{"compound": "BaSe3", "space_group": "P-42_1m", "method": "r2SCAN+rVV10 and r2SCAN", "strongest Raman line [cm-1]": 239, "strongest Raman line percent of area": 44, "strongest Raman line efficiency [×10⁻⁹ per cm per sr]": 8800, "total Raman efficiency [×10⁻⁹ per cm per sr]": 20000, "mean electronic permittivity": 7.25}
{"compound": "Ga5Al3Sb8", "space_group": "Pm", "method": "DD-r2SCANH", "theoretical widest gap near the Fermi level [eV]": 0.911, "theoretical gap between filled and empty levels [eV]": 0.911}
{"compound": "La4FeRu3As4O4", "space_group": "P-42m", "method": "r²SCAN", "field gradient Vzz (La) [×10²¹ V/m²]": 3.54, "field gradient's asymmetry (La)": 0.00, "quadrupole coupling size (La) [MHz]": 17.6, "highest NQR line (La) [MHz]": 3.77, "field gradient Vzz (Fe) [×10²¹ V/m²]": -0.51, "field gradient's asymmetry (Fe)": 0.00}
{"compound": "CaGeSiO5", "space_group": "C2/c", "system": "N_{O} center, site 8f at 0.19 0.43 0.91, in the growth that favours it most", "method": "r2SCAN with HSE06 band edges", "remark": "further charges may be stable", "formation energy with Fermi level in mid gap [eV]": 2.90}
{"compound": "FeAuO4", "space_group": "I4_1md", "system": "at 300 K", "method": "r2SCAN+U", "lattice thermal conductivity (a) [W/(m K)]": 15, "lattice thermal conductivity (b) [W/(m K)]": 15, "lattice thermal conductivity (c) [W/(m K)]": 17}
{"compound": "K3Ag2AuAs2", "space_group": "P2_1/m", "method": "PBEsol+D3(BJ)", "remark": "doubtful: it includes the strain energy of another functional's geometry", "energy relative to the C2/m order [meV/atom]": 4.060}
{"compound": "Fe5Pt4Ni", "space_group": "P4/mmm", "system": "-1.5% uniaxial strain along [001]", "method": "PBEsol+DMFT", "largest lasting moment of a d shell in the paramagnet [μB]": 2.495, "largest instantaneous moment of a d shell [μB]": 2.760}
{"compound": "Y3Co2Ni", "space_group": "P4/mmm", "method": "r2SCAN with spin–orbit coupling", "spin magnetisation [T]": 0.12}
{"compound": "ScZr2Ni2", "space_group": "C2/m", "method": "r²SCAN", "resistivity times mean free path along worst axis [×10⁻¹⁶ Ω m²]": 36.0}
{"compound": "TiRh3", "space_group": "Pm-3m", "system": "+3% uniaxial strain along [111]", "method": "r²SCAN", "volume [Å³ per atom]": 14.2, "experiment": "unstrained TiRh3 (Pm-3m): volume 13.96 Å³/atom (diffraction)"}
{"compound": "Mn2B2Ga", "space_group": "Cmmm", "method": "r²SCAN", "remark": "doubtful: it includes the strain energy of another functional's geometry", "formation energy [eV per atom]": -0.15}
{"compound": "hexagonal NbSe2(0001)/monoclinic Cu2SnS3(010)", "method": "r2SCAN+rVV10", "shortest distance across [Å]": 2.85, "interface dipole [eV]": 0.678}
{"compound": "KZn4P3", "space_group": "R-3m", "method": "r²SCAN", "nearest neighbours (Zn–P) [Å]": 2.35, "nearest neighbours (K–P) [Å]": 3.29}
{"compound": "NbAuZn4", "space_group": "P6/mmm", "method": "r²SCAN", "mean Bader charge (Nb) [e]": 0.96, "mean Bader charge (Au) [e]": -0.82, "mean Bader charge (Zn) [e]": -0.03}
{"compound": "AgAlS2", "space_group": "P3m1", "method": "r2SCAN+rVV10", "volume [Å³ per atom]": 18.1, "experiment": "volume 18.14 Å³/atom (diffraction)"}
{"compound": "FeGaGe2", "space_group": "Cmcm", "method": "r²SCAN", "size of the spin polarisation at Fermi level [%]": 29}
{"compound": "Ga2Sn2S5", "space_group": "Pna2_1", "method": "HSE", "lattice constant a [Å]": 12.611, "lattice constant b [Å]": 6.354, "lattice constant c [Å]": 10.995, "experiment": "a = 12.41, b = 6.22, c = 10.88 Å (diffraction, on the paper's own axes)"}
{"compound": "InAlSe2", "space_group": "I4/mcm", "method": "r2SCAN+rVV10", "states at the Fermi level [per eV per atom]": 0.053}
{"compound": "Sc2Pd2Ga", "space_group": "Immm", "method": "r²SCAN", "wavelength (dip in reflectance) [nm]": 450, "reflectance (dip in reflectance) [%]": 39}
{"compound": "LiCu3SiTe2Se2", "space_group": "Pnma", "method": "r²SCAN", "remark": "with spin-orbit coupling", "energy above competing phases [meV/atom]": 71}
{"compound": "Sc3FeGa3Ge2", "space_group": "P-62m", "method": "r²SCAN", "electrons per atom (filled shells, Ga 4p)": 2.3, "band centre from the Fermi level (filled shells, Ga 4p) [eV]": -3.74, "electrons per atom (filled shells, Ge 4s)": 1.3, "band centre from the Fermi level (filled shells, Ge 4s) [eV]": -9.12, "electrons per atom (filled shells, Ge 4p)": 3.2, "band centre from the Fermi level (filled shells, Ge 4p) [eV]": -3.18}
{"compound": "Rh5Sn2Ge", "space_group": "Pbam", "method": "r²SCAN", "absorption of a small sphere in water (400 to 700 nm) [μm²/μm³]": 17, "absorption of a small sphere in water (700 to 1350 nm) [μm²/μm³]": 3.8}
{"compound": "W5MoIr5Cu", "space_group": "Pm", "system": "Re_{W} center (site 5 of 5), 1 in 10", "method": "optB86b-vdW", "remark": "doubtful: it includes the strain energy of another functional's geometry", "substitution energy [eV]": -0.05}
{"compound": "monoclinic ZrO2", "system": "N_{O} center, site 4e at 0.05 0.76 0.02", "method": "r2SCAN with HSE06 band edges", "remark": "further charges may be stable", "emission width at 300 K (electron capture at charge 0) [eV]": 0.67}
{"compound": "AgCdAlTe3", "space_group": "Cm", "system": "V_{Te} center, site 2a at 0.5 0 0.26, in the growth that favours it most", "method": "r2SCAN+rVV10 with HSE06 band edges", "formation energy with Fermi level at valence band top (charge +2) [eV]": 2.12, "formation energy with Fermi level at valence band top (charge +1) [eV]": 2.69, "formation energy with Fermi level at valence band top (charge 0) [eV]": 1.97, "formation energy with Fermi level at valence band top (charge -1) [eV]": 2.73, "formation energy with Fermi level at valence band top (charge -2) [eV]": 3.94}
{"compound": "ZrFeIrAl", "space_group": "F-43m", "system": "193Ir Mössbauer spectrum", "method": "r²SCAN", "isomer shift against Ir metal (Ir) [mm/s]": 0.81, "quadrupole splitting (Ir) [mm/s]": 0.00}
{"compound": "amorphous Hf53W28Ge12Ti7 oxide", "method": "r2SCAN+rVV10", "remark": "a learned potential made the glass; the cells have voids; this method failed its lab check; its conductivities tend to be low", "Allen-Feldman thermal conductivity at 300 K [W/(m K)]": 0.602, "thermal diffusivity at 300 K [mm²/s]": 0.279}
{"compound": "Ti6ZnSn", "space_group": "P4/mmm", "system": "1 + 1 superlattice", "method": "TPSS", "density of states within about 0.4 eV of the Fermi level [states/eV per atom]": 1.290}
{"compound": "BaSrAuGe3", "space_group": "Fmmm", "method": "r²SCAN", "wavelength (dip in reflectance) [nm]": 420, "reflectance (dip in reflectance) [%]": 39}
{"compound": "NiMnFeS3", "space_group": "P2_1/m", "system": "at 300 K", "method": "r2SCAN+rVV10", "median free path (heat carriers) [nm]": 40, "median speed (heat carriers) [km/s]": 2.3, "median lifetime (heat carriers) [ps]": 16}
{"compound": "NaEr(PO4)F", "space_group": "C2/m", "method": "r²SCAN", "volume [Å³ per atom]": 11.7, "experiment": "volume 11.95 Å³/atom (diffraction)"}
{"compound": "LiMnTiO4", "space_group": "C2/c", "method": "HSE", "sizes of the largest moments within atomic spheres (Mn) [μB]": 3.31}